Calculated properties

crystal  space group  case  functional  remark  result  lab value
orthorhombic Na2GeCl4  Cmmm, No. 65  -  PBEsol  doubtful  conduction-band effective mass 0.70 mₑ  -
monoclinic CdAl4O7  C2/c, No. 15  -  Boltzmann equation in r2SCAN  -  relative coherence contribution to the lattice thermal conductivity at 300 K (BTE, r2SCAN) 7.09 %; ratio of maximum to minimum directional lattice thermal conductivity at 300 K from the Boltzmann transport equation with the r2SCAN functional 1.41; minimum principal component of κ_ph(300 K) from the BTE at the r²SCAN level 7.28 W m⁻¹ K⁻¹; mean fractional phonon linewidth at T = 300 K from r²SCAN Boltzmann transport calculations 1.23 %; κ_l,avg at T = 300 K (r²SCAN) 8.32 W m⁻¹ K⁻¹  -
trigonal KIn2Sn3  P-3m1, No. 164  -  r2SCAN+rVV10  -  G-modulus 6 GPa; Young's modulus 18 GPa  -
Fd-3m LaMg2(111) on Pnma Sr2Si(100)  -  -  r2SCAN+rVV10  this method failed a lab check: work of separation  ideal work of separation 0.93 J m⁻²  -
monoclinic RbK3Au2Bi2  Pm, No. 6  -  r2SCAN+rVV10  -  DOS effective mass m_d* of the conduction band 0.41 mₑ; electron effective density of states (Nc) at 300 K 6.7e+18 cm⁻³; energy separation to the next conduction band 0.25 eV; effective hole mass 1.8 mₑ; hole density-of-states effective mass 2.0 mₑ; N_v at 300 K 7.3e+19 cm⁻³  -
amorphous Zn0.4In0.28Hf0.18Ge0.14O1.46  -  -  r2SCAN+rVV10  a learned potential made the glass  mean Born effective charge (BEC) on germanium atoms 3.43 e; mean Born effective charge (BEC) on hafnium atoms 4.82 e; mean Born effective charge (BEC) on indium atoms 3.27 e; mean Born effective charge (BEC) on oxygen atoms -2.14 e; mean Born effective charge (BEC) on zinc atoms 2.17 e  -
BN  P-6m2  -  HSE06  -  high-frequency dielectric constant 3.80; optical index n 1.95; birefringence 0.480; sub-gap reflectivity R 0.103; α_el 2.03 Å³ per formula unit  BN (F-43m): electronic permittivity 4.5; BN (cubic, F-43m): refractive index 2.12; BN (hexagonal layered (hBN), P63/mmc): size of the birefringence 0.9 (single crystal, at 250 nm, optically negative, imaging spectroscopic ellipsometry)
delafossite CuTaN2  R-3m  -  r2SCAN + SOC  The undoped crystal's own electrons and holes change the coefficient by 10 μV/K or more up to 10¹⁸ per cm³ at 600 K and up to 10¹⁹ at 900 K, and the second set's often at heavier doping and lower temperature too. Those values hang on the gap, and on giving electrons and holes the same relaxation time. r2SCAN usually makes a gap too narrow. HSE06 gives these bands a gap of 1.45 eV  Seebeck coefficient S (undoped, DOS scattering, 600 K) 478 uV/K; Seebeck coefficient S (undoped, DOS scattering, 900 K) 258 uV/K  -
monoclinic aluminum vanadate  C2/m, No. 12  vanadium vacancy  r2SCAN with HSE06 band edges  -  (0/-1) thermodynamic transition level above the valence band edge 1.72 eV; (0/-1) thermodynamic transition level below the conduction band edge 2.16 eV; (-1/-2) thermodynamic transition level above the valence band edge 2.86 eV; (-1/-2) thermodynamic transition level below the conduction band edge 1.01 eV  -
Ta3SCl7  Cm  -  HSE06  -  computed bandgap 1.73 eV  -
orthorhombic Ho5PdBi2  Pnma, No. 62  -  r2SCAN+rVV10  -  6p orbital population per Bi atom (occupied states) 3.7; barycentre of the filled part of the Bi 6p band referenced to the Fermi energy -3.18 eV  -
orthorhombic Ba2CuAu  Pmc2_1, No. 26  -  PBEsol + SOC  -  plasma frequency along the a axis 2.4 eV; b-axis plasma energy 2.3 eV; Drude plasma energy ħω_p in the c direction 1.9 eV  -
monoclinic TmFe2O4  C2/m, No. 12  -  r2SCAN+U  -  imaginary part of the interband dielectric function at 0.5 eV 0.01; imaginary part of the interband dielectric function at 0.75 eV 0.00; imaginary part of the interband dielectric function at 1 eV 0.00; imaginary part of the interband dielectric function at 1.25 eV 0.00; imaginary part of the interband dielectric function at 1.5 eV 0.33; imaginary part of the interband dielectric function at 2 eV 0.74  -
hexagonal Sc2ZnAl3  P6_3/mmc, No. 194  -  r2SCAN  -  unscreened plasma energy of the conduction electrons 3.89 eV; minimum unscreened plasma energy over polarizations 3.70 eV; lowest plasmon energy 14.82 eV; localized surface plasmon resonance quality factor −ε_1/ε_2 at 633 nm 0.02; opaque-surface solar absorptance α_sol 41 %; visible light transmittance of a 10 nm film 21 %  -
cubic PrOs4As12  Im-3, No. 204  -  r2SCAN  4f levels left out  computed band-gap energy (incl. SOC) 0.00 eV  band gap 0 eV (filled skutterudite, a metal, no gap)
orthorhombic AcNi5Si3  Cmcm, No. 63  -  r2SCAN  -  crystal density 7.78 g/cm³; decomposition energy (negative if stable) -51 meV per atom; cohesive energy (E_coh) 5.19 eV atom⁻¹; N(E_F) 0.42 per eV per atom  -
AgCl3  R-3m  -  r2SCAN+rVV10  -  average volume per atom 25.3 Å^3/atom  -
InRuSbO6  P42nm  121Sb Mössbauer spectrum  r2SCAN  -  chemical isomer shift of antimony with respect to InSb 6.99 mm/s; e²qQ for Sb -2.95 mm/s; principal component of the electric field gradient at the antimony site 6.73 ×10²¹ V/m²; Sb quadrupolar asymmetry parameter η_Q 0.22  -
monoclinic KCrAs2OSe6  C2, No. 5  -  r2SCAN+rVV10  -  average volume per atom 26.6 Å^3/atom  -
monoclinic Hf3Zr2CrN6  P2/m, No. 10  -1% uniaxial strain along [100]  r2SCAN  -  magnetic moment per atom 0.18 Bohr magnetons per atom  -
orthorhombic Ru2Al3  Fmmm, No. 69  -  PBEsol+DMFT  -  maximum PM-phase persistent d-shell moment 0.036 μ_B; largest instantaneous d-shell magnetic moment 1.365 μ_B; mass enhancement factor 1.082  -
orthorhombic ZrTi2Ge  Cmcm, No. 63  -  r2SCAN  -  4d orbital population per Zr atom (occupied states) 3.2; barycentre of the filled part of the Zr 4d band referenced to the Fermi energy -1.32 eV; 3d orbital population per Ti atom (occupied states) 2.8; barycentre of the filled part of the Ti 3d band referenced to the Fermi energy -1.12 eV; 4s orbital population per Ge atom (occupied states) 1.4; barycentre of the filled part of the Ge 4s band referenced to the Fermi energy -8.95 eV  -
monoclinic Na2Y2HfSe6  C2/m, No. 12  -  r2SCAN+rVV10 shifted to the HSE06 gap  -  computed absorption edge offset above E_g 0.82 eV; direct absorption edge (α = 10 μm⁻¹) 3.25 eV; optical absorption coefficient for vertical transitions at a wavelength of 589 nm 0.00 per μm; ideal solar conversion efficiency of a 0.5 micron thick PV cell without phonon-assisted absorption 2.9 %  -
KMoO2(AsO4)  Pnma  at 300 K  r2SCAN  -  median v_g of heat-carrying phonons along the κ_max direction 1.7 km s⁻¹; median τ of heat-carrying phonons along the κ_max direction 1.4 ps  -
Hf3Zr2P2  C2/m  -  r2SCAN  -  shortest Hf–P distance 2.63 angstrom; shortest Zr–P distance 2.67 angstrom  -
brannerite-type magnesium metavanadate  -  neutral vanadium vacancy, V-rich  r2SCAN  -  E_f (unrelaxed) 16.86 eV; ΔM_tot 1 μ_B  -
tetragonal Y2NiCu3Ga4  P-4m2, No. 115  -  r2SCAN  -  partial DOS of Y 4d states at E_F per eV and Y atom 0.81; partial DOS of Ni 3d states at E_F per eV and Ni atom 0.74; partial DOS of Cu 3d states at E_F per eV and Cu atom 0.12; partial DOS of Ga 4s states at E_F per eV and Ga atom 0.035; partial DOS of Ga 4p states at E_F per eV and Ga atom 0.42  -
tetragonal NiPtNbO6  P4_2nm, No. 102  -  r2SCAN+U  -  average Bader volume of Ni 8.6 Å³; average Bader volume of Pt 11.7 Å³; average Bader volume of Nb 9.0 Å³; average Bader volume of O 11.7 Å³  -
tetragonal CuCoMnO4  P4_122, No. 91  -  r2SCAN+U  -  heat of formation -1.39 eV atom⁻¹  -
orthorhombic Nd2Pt8Si  Amm2, No. 38  (140) facet  r2SCAN  -  work function 4.51 eV  -
Fe6NiGaN2  Fm-3m  -  r2SCAN  -  partial DOS of Fe 3d states at E_F per eV and Fe atom 1.21; partial DOS of Ni 3d states at E_F per eV and Ni atom 0.95; partial DOS of Ga 4s states at E_F per eV and Ga atom 0.075; partial DOS of Ga 4p states at E_F per eV and Ga atom 0.12; partial DOS of N 2p states at E_F per eV and N atom 0.11  -
triclinic C28H24CoN18  P-1, No. 2  -  r2SCAN+rVV10  -  stiffness matrix element C44 8.5 GPa; stiffness matrix element C55 6.2 GPa; stiffness matrix element C66 9.8 GPa; stiffness matrix element C14 1.8 GPa; stiffness matrix element C15 -1.8 GPa; stiffness matrix element C16 -2.2 GPa  -